Compound  Space group  Functional  Result  measured
tetragonal tantalum (Ta)  P4₂/mnm  r2SCAN  volume V at T = 300 K 18.53 Å³/atom; crystal density (300 K) 16.21 g/cm^3; static bulk modulus 204 GPa; bulk modulus B at 0 K 204 GPa; bulk modulus B at 300 K 201 GPa; constant-pressure heat capacity at 300 K 24.8 J/(mol K)  density = 16.326 g/cm³ (β); Ta (Im-3m): bulk modulus = 200 GPa, heat capacity = 25.3 J/(mol K) (273 to 373 K, mean over range); Ta (P-421m): volume = 18.41 Å³/atom (diffraction)
CaGeO₄Zn  Cmcm  r2SCAN  Cv (T = 50 K) 21.0 J/(mol K); Cv (T = 100 K) 56.7 J/(mol K); Cv (T = 200 K) 107.1 J/(mol K); Cv (T = 298 K) 133.0 J/(mol K); Cv (T = 600 K) 161.7 J/(mol K); Cv (T = 1000 K) 169.4 J/(mol K)  -
rubidium carbonate (Rb2CO3)  P2₁/c  r2SCAN  Cv (T = 50 K) 48.6 J/(mol K); Cv (T = 100 K) 79.8 J/(mol K); Cv (T = 200 K) 97.8 J/(mol K); Cv (T = 298 K) 108.6 J/(mol K); Cv (T = 600 K) 130.2 J/(mol K); Cv (T = 1000 K) 141.0 J/(mol K)  heat capacity = 118 J/(mol K) (298.15 K, evaluated compilation)
Ga₆Mn  Cmcm  PBEsol+DMFT  Sommerfeld coefficient γ 5.159 mJ/(mol K²)  -